r2SCAN + spin-orbit coupling run on Ba2HfTe2S2 (I4/mmm, no. 139), holes (remark: The undoped crystal's own electrons and holes change the coefficient by 10 μV/K or more up to 10¹⁸ per cm³ at 300 K, up to 10¹⁹ at 600 K and up to 10²⁰ at 900 K, and the second set's often at heavier doping and lower temperature too. Those values, of which some even have their sign reversed, hang on the gap, and on giving electrons and holes the same relaxation time. r2SCAN usually makes a gap too narrow. HSE06 gives these bands a gap of 0.56 eV) finished: Seebeck coefficient at 900 K and a carrier concentration of 1e+18 cm⁻³ = -68 μV/K, Seebeck coefficient at 900 K and a carrier concentration of 1e+19 cm⁻³ = 23 μV/K, Seebeck coefficient at 900 K and a carrier concentration of 1e+20 cm⁻³ = 192 μV/K, Seebeck coefficient at 900 K and a carrier concentration of 1e+21 cm⁻³ = 92 μV/K
DFT-r2SCAN run on La3Zn2Ge4 (C2/m, no. 12) finished: stiffness coefficient c46 = -1.4 GPa
DFT-PBEsol run on Sr2TaNbO7 (Cm, no. 8), (001)-plane biaxial strain: -4.5%, cell clamped out of plane (remark: without LO-TO splitting) finished: top zone-centre optical mode = 941 cm^-1
r2SCAN+U run on NbVO4 (C2/m, no. 12) finished: convex hull distance ΔE_hull = 0.0 meV/atom, mass density = 4.49 g/cm³
r2SCAN+U run on Sr2Ti6O13 (C2/m, no. 12), neutral V_O center, 2a site (0, 0, 0), O-rich conditions finished: change in total magnetic moment = 0.0 μB
r2SCAN+rVV10 run on hexagonal NiSb(10-10)/cubic AlSb(110) junction (remark: this method failed a lab check: work of separation) finished: work of interfacial separation = 0.81 J m⁻²
r2SCAN with HSE06 band edges run on silicon pyrophosphate (SiP2O7) (P6_3/m, no. 176), N_O center, Wyckoff position 2c at (1/3, 2/3, 0.25) finished: E_ZPL (electron capture, initial charge 0) = 5.64 eV, lattice relaxation energy for electron capture by the 0 charge state = 1.52 eV, average phonon energy for electron capture in charge state 0 = 104 meV, configuration-coordinate crossing-point barrier for electron capture by the 0 charge state = 2.77 eV, Eem (radiative e⁻ capture, initial charge 0) = 4.11 eV, emission bandwidth at room temperature for electron capture by a center of charge 0 = 0.95 eV
r2SCAN+rVV10 run on C16H18ClNO (P-1) finished: N 2p orbital occupancy per atom = 3.8, occupied N 2p band center relative to the valence band maximum = -4.89 eV, Cl 3p orbital occupancy per atom = 5.1, occupied Cl 3p band center relative to the valence band maximum = -3.20 eV
DFT-HSE06 run on Ca2Rh3O8 (C2/m, no. 12) finished: calculated energy gap = 1.6 eV
PET-OMat-S (machine-learned potential) run on L10 PtFe (P4/mmm, no. 123) (remark: not the ground state) finished: volume = 13 A^3/atom; vs experiment: volume = 13.80 Å³/atom (diffraction)
r2SCAN+U run on Mg2CrSbO6 (P21/m) finished: Cr 3d orbital occupancy per atom = 4.1, occupied Cr 3d band center relative to the valence band maximum = -2.27 eV, Sb 5s orbital occupancy per atom = 0.7, occupied Sb 5s band center relative to the valence band maximum = -9.36 eV, Sb 5p orbital occupancy per atom = 1.1, occupied Sb 5p band center relative to the valence band maximum = -6.12 eV
DFT-r2SCAN run on Sr4Pd2Pt (R-3m, no. 166) finished: ρλ along the worst axis = 35.9 ×10⁻¹⁶ Ω m², transport spin polarization = 29 %
r2SCAN + spin-orbit coupling run on Sr3Mn2O6 (I4/mmm, no. 139) finished: magnetocrystalline anisotropy constant = 1.20 MJ/m³, magnetocrystalline anisotropy energy = 0.56 meV per magnetic atom
r2SCAN with HSE06 band edges run on Cs3B6H12Se4Br (P6_3mc, no. 186), B_Se center, crystallographic site 6c, frac. coords. [0.23, 0.77, 0.6] finished: unpaired electron count at charge +1 = 0.00, unpaired electron count at charge 0 = 1, unpaired electron count at charge -1 = 0.00
DFT-r2SCAN run on MnPd2Zn (Pmmm, no. 47) finished: largest magnetic moment from the spin density integrated over an atomic sphere = 4.11 μB
r2SCAN+rVV10 with HSE06 band edges run on Cd2ZnTe2Se (Cmc2_1, no. 36), Se_Te center, at the defect's most favorable μ limit finished: E_form (EF at midgap) = 0.02 eV
DFT-r2SCAN run on BaAgAu3 (Cmcm, no. 63) finished: enthalpy of formation = -0.5 eV per atom
DFT-r2SCAN run on NaAgTcCl6 (P-31c) finished: me* (∥ ab) = 4.9 mₑ, electron effective mass along c = 5.4 mₑ
SG4 run on BiSO (I4/mmm, no. 139) finished: volume = 18 A^3/atom
PET-OMat-S (machine-learned potential) run on Cu3BS4 (I-42m, no. 121) finished: elastic stiffness coefficient c44 = 32.87 GPa, ν (Hill average) = 0.366, polycrystalline longitudinal elastic wave velocity vl = 5.543 km/s, polycrystalline transverse sound velocity = 2.547 km/s, θD from elastic constants = 339.7 K
DFT-HSE06 run on CaFeCoP2 (I-4m2, no. 119) finished: enthalpy of formation = -0.5 eV per atom
DFT-r2SCAN run on Pu(BF4)3 (P63/m) finished: magnetisation μ0M = 0.28 T
r2SCAN+U run on ZnGaCrO4 (Imma, no. 74) finished: root-mean-square displacement of Zn along one axis at 0 K = 0.039 Å, root-mean-square displacement of Ga along one axis at 0 K = 0.035 Å, root-mean-square displacement of Cr along one axis at 0 K = 0.035 Å, root-mean-square displacement of O along one axis at 0 K = 0.050 Å
DFT-r2SCAN run on barytocalcite barium calcium carbonate finished: largest component of the Pockels tensor = 0.00 pm/V, maximum n³r = 0.00 pm/V, highest n³r normalized by the relative permittivity in the field direction = 0.00 pm/V